* β-K2CO3, N_{O}, Wyckoff position 8f (0.17, 0.4, 0.69): DFT-HSE06 charge-state transition level (-1/0) referenced to the VBM 3.40 eV, charge-state transition level (-1/0) under the CBM 2.40 eV
* CaLaZn [I4mm]: DFT-PBEsol average DOS within approximately ±0.2 eV of the Fermi level 0.817 states/eV per atom, mean magnitude of the group velocity on the Fermi surface 2.912 10⁵ m/s, isotropic shear modulus μ (Hill approximation) 21.35 GPa, polycrystalline Young's modulus (Hill) 52.44 GPa, elastic tensor component C11 58.39 GPa, elastic tensor component C12 15.43 GPa
* BaCoIrAs2 [I-4m2]: DFT-r2SCAN absolute value of the spin moment μS at the Co site (SOC included) 1.35 μ_B
* B2 YRh: vdW-DF3-opt2 mean atomic volume 20 Å^3/atom; vs experiment: volume 19.77 Å³/atom (diffraction)
* Fe38O39 [P-1]: r2SCAN+U elastic shear modulus 62 GPa, elastic modulus (E) 167 GPa
* La2YAg2 [P4/mbm]: DFT-r2SCAN optical dielectric constant (real part, 633 nm) -7.3, imaginary part of the dielectric constant at a wavelength of 633 nm 11
* Cd4SnS4Se [R3m]: DFT-r2SCAN formation energy -0.7 eV atom⁻¹
* IrRhPt10 [I4/mmm], at 1.5 GPa: DFT-r2SCAN lowest q = 0 optical phonon frequency ν_opt (minus sign if imaginary) 49.08 cm^-1